Simulation summary

AuI2K5O2 in Pbam, no. 55 (T = 300 K) was studied in r2SCAN+rVV10, where its lattice thermal conductivity (a) equals 0.99 W/(m K), its lattice thermal conductivity (b) equals 1.1 W/(m K) and its lattice thermal conductivity (c) equals 1.1 W/(m K).
Within DFT (r2SCAN), Ge2Nb2Ru3 in R3m, no. 160 (T = 600 K) is found to have a lattice thermal conductivity (a) of 7.0 W/(m K), a lattice thermal conductivity (b) of 7.0 W/(m K) and a lattice thermal conductivity (c) of 5.8 W/(m K).
Within DFT (r2SCAN), FGdS in P4/nmm, no. 129 (T = 300 K) is found to have a lattice thermal conductivity of 5.1 W/(m K), an isotopically pure lattice thermal conductivity of 5.1 W/(m K), a lattice thermal conductivity in 100 nm grains of 3.6 W/(m K), a lattice thermal diffusivity of 2.3 mm²/s, an isochoric heat capacity of 2.24 MJ/(m³ K) and a heat capacity weighted anharmonic linewidth percent of frequency of 2.3.
BaFPZn in P4/nmm, no. 129 (T = 300 K) was studied in DFT (r2SCAN), where its lattice thermal conductivity equals 4.8 W/(m K), its isotopically pure lattice thermal conductivity equals 4.9 W/(m K), its lattice thermal conductivity in 100 nm grains equals 3.3 W/(m K), its lattice thermal diffusivity equals 2.5 mm²/s, its isochoric heat capacity equals 1.90 MJ/(m³ K) and its heat capacity weighted anharmonic linewidth percent of frequency equals 2.5.
Within DFT (r2SCAN), CuNdO2 in R-3m, no. 166 (T = 300 K) is found to have a lattice thermal conductivity (a) of 6.7 W/(m K), a lattice thermal conductivity (b) of 6.7 W/(m K) and a lattice thermal conductivity (c) of 6.3 W/(m K).
Within r2SCAN+rVV10, AsCaMgPSr in Cmc2_1, no. 36 (T = 600 K) is found to have a lattice thermal conductivity of 1.7 W/(m K), an isotopically pure lattice thermal conductivity of 1.7 W/(m K), a lattice thermal conductivity in 100 nm grains of 1.4 W/(m K), a lattice thermal diffusivity of 1.1 mm²/s, an isochoric heat capacity of 1.58 MJ/(m³ K) and a heat capacity weighted anharmonic linewidth percent of frequency of 3.1.
Within DFT (r2SCAN), HfO2 in Pbca, no. 61 (T = 600 K) is found to have a lattice thermal conductivity of 5.4 W/(m K), an isotopically pure lattice thermal conductivity of 5.4 W/(m K), a lattice thermal conductivity in 100 nm grains of 4.4 W/(m K), a lattice thermal diffusivity of 1.6 mm²/s, an isochoric heat capacity of 3.31 MJ/(m³ K) and a heat capacity weighted anharmonic linewidth percent of frequency of 3.4.
Within DFT (r2SCAN), Cs4K2CuSi2O8 in P42/mnm (at 300 K) is found to have a lattice thermal conductivity of 0.96 W/(m K), an isotopically pure lattice thermal conductivity of 0.97 W/(m K), a lattice thermal conductivity in 100 nm grains of 0.84 W/(m K), a lattice thermal diffusivity of 0.57 mm²/s, an isochoric heat capacity of 1.69 MJ/(m³ K) and a heat capacity weighted anharmonic linewidth percent of frequency of 5.0.
Al2Ba3P4 in C2/c, no. 15 (T = 300 K) was studied in r2SCAN+rVV10, where its lattice thermal conductivity (a) equals 2.2 W/(m K), its lattice thermal conductivity (b) equals 2.1 W/(m K) and its lattice thermal conductivity (c) equals 1.9 W/(m K).
Al2S4Zn in I-4, no. 82 (T = 300 K) was studied in DFT (r2SCAN), where its lattice thermal conductivity equals 14 W/(m K), its isotopically pure lattice thermal conductivity equals 15 W/(m K), its lattice thermal conductivity in 100 nm grains equals 5.7 W/(m K), its lattice thermal diffusivity equals 8.3 mm²/s, its isochoric heat capacity equals 1.69 MJ/(m³ K) and its heat capacity weighted anharmonic linewidth percent of frequency equals 0.78.
Within DFT (r2SCAN), B2Fe in Pnma, no. 62 (T = 300 K) is found to have a lattice thermal conductivity of 53 W/(m K), an isotopically pure lattice thermal conductivity of 56 W/(m K), a lattice thermal conductivity in 100 nm grains of 27 W/(m K), a lattice thermal diffusivity of 14 mm²/s, an isochoric heat capacity of 3.72 MJ/(m³ K) and a heat capacity weighted anharmonic linewidth percent of frequency of 0.41.
N2SeTh2 in P-3m1, no. 164 (T = 300 K) was studied in DFT (r2SCAN), where its lattice thermal conductivity equals 15 W/(m K), its isotopically pure lattice thermal conductivity equals 16 W/(m K), its lattice thermal conductivity in 100 nm grains equals 9.0 W/(m K), its lattice thermal diffusivity equals 8.8 mm²/s, its isochoric heat capacity equals 1.75 MJ/(m³ K) and its heat capacity weighted anharmonic linewidth percent of frequency equals 0.68.
Within r2SCAN+U, MnNb4O12 in P1, no. 1 (T = 600 K) is found to have a lattice thermal conductivity of 2.6 W/(m K), an isotopically pure lattice thermal conductivity of 2.6 W/(m K), a lattice thermal conductivity in 100 nm grains of 2.2 W/(m K), a lattice thermal diffusivity of 0.86 mm²/s, an isochoric heat capacity of 3.04 MJ/(m³ K) and a heat capacity weighted anharmonic linewidth percent of frequency of 5.4.
Ba3NaS6Ta in R-3c, no. 167 (T = 300 K) was studied in r2SCAN+rVV10, where its lattice thermal conductivity (a) equals 1.7 W/(m K), its lattice thermal conductivity (b) equals 1.7 W/(m K) and its lattice thermal conductivity (c) equals 1.7 W/(m K).
Na3LiP2O7 in C2221 (at 300 K) was studied in DFT (r2SCAN), where its lattice thermal conductivity (a) equals 1.2 W/(m K), its lattice thermal conductivity (b) equals 0.84 W/(m K) and its lattice thermal conductivity (c) equals 1.0 W/(m K).
C4Mg2Na6O16S in Fd-3, no. 203 (T = 300 K) was studied in DFT (r2SCAN), where its lattice thermal conductivity equals 1.5 W/(m K), its isotopically pure lattice thermal conductivity equals 1.5 W/(m K), its lattice thermal conductivity in 100 nm grains equals 1.3 W/(m K), its lattice thermal diffusivity equals 0.61 mm²/s and its isochoric heat capacity equals 2.41 MJ/(m³ K).
Within r2SCAN+U, Bi2NiO6 in Pnnm, no. 58 (T = 600 K) is found to have a lattice thermal conductivity (a) of 4.2 W/(m K), a lattice thermal conductivity (b) of 8.9 W/(m K) and a lattice thermal conductivity (c) of 4.7 W/(m K).
wurtzite BAs in P63mc (at 300 K) was studied in DFT (r2SCAN), where its lattice thermal conductivity equals 1100 W/(m K), its isotopically pure lattice thermal conductivity equals 1200 W/(m K), its lattice thermal conductivity in 100 nm grains equals 100 W/(m K), its lattice thermal diffusivity equals 520 mm²/s, its isochoric heat capacity equals 2.08 MJ/(m³ K) and its heat capacity weighted anharmonic linewidth percent of frequency equals 0.027. Experiment gives BAs (cubic, F-43m) a thermal conductivity of 1300 W/(m K).
Cd3P3Pr in P6_3/mmc, no. 194 (T = 300 K) was studied in DFT (r2SCAN), where its lattice thermal conductivity equals 2.4 W/(m K), its isotopically pure lattice thermal conductivity equals 2.4 W/(m K), its lattice thermal conductivity in 100 nm grains equals 1.9 W/(m K), its lattice thermal diffusivity equals 1.5 mm²/s, its isochoric heat capacity equals 1.61 MJ/(m³ K) and its heat capacity weighted anharmonic linewidth percent of frequency equals 3.9.
Within r2SCAN+rVV10, CdPSbSn in Cc, no. 9 (T = 300 K) is found to have a lattice thermal conductivity (a) of 6.2 W/(m K), a lattice thermal conductivity (b) of 5.9 W/(m K) and a lattice thermal conductivity (c) of 6.2 W/(m K).
Within r2SCAN+rVV10, Ge3SeTe2 in P3m1, no. 156 (T = 300 K) is found to have a lattice thermal conductivity of 2.0 W/(m K), an isotopically pure lattice thermal conductivity of 2.0 W/(m K), a lattice thermal conductivity in 100 nm grains of 1.7 W/(m K), a lattice thermal diffusivity of 1.3 mm²/s, an isochoric heat capacity of 1.58 MJ/(m³ K) and a heat capacity weighted anharmonic linewidth percent of frequency of 2.8.
inverse spinel Fe2NiO4 in Imma, no. 74 (T = 300 K) was studied in r2SCAN+U, where its lattice thermal conductivity equals 29 W/(m K), its isotopically pure lattice thermal conductivity equals 29 W/(m K), its lattice thermal conductivity in 100 nm grains equals 12 W/(m K), its lattice thermal diffusivity equals 9.5 mm²/s, its isochoric heat capacity equals 3.05 MJ/(m³ K) and its heat capacity weighted anharmonic linewidth percent of frequency equals 1.2. When Fe2NiO4 (Fd-3m) is measured, the thermal conductivity is 12.3 W/(m K) (polycrystal, 93.3% dense, 300 K, laser flash diffusivity).
NiSO4 in Cmcm (at 600 K) was studied in r2SCAN+U, where its lattice thermal conductivity equals 5.2 W/(m K), its isotopically pure lattice thermal conductivity equals 5.3 W/(m K), its lattice thermal conductivity in 100 nm grains equals 4.3 W/(m K), its lattice thermal diffusivity equals 1.6 mm²/s, its isochoric heat capacity equals 3.31 MJ/(m³ K) and its heat capacity weighted anharmonic linewidth percent of frequency equals 2.6.
AgIn5S8 in F-43m, no. 216 (T = 300 K) was studied in DFT (r2SCAN), where its lattice thermal conductivity equals 2.3 W/(m K), its isotopically pure lattice thermal conductivity equals 2.3 W/(m K), its lattice thermal conductivity in 100 nm grains equals 1.3 W/(m K), its lattice thermal diffusivity equals 1.4 mm²/s, its isochoric heat capacity equals 1.66 MJ/(m³ K) and its heat capacity weighted anharmonic linewidth percent of frequency equals 3.1. In the lab, AgIn5S8 (alloy, Fd-3m) shows a thermal conductivity of 2.6 W/(m K) (300 K, absolute steady-state method).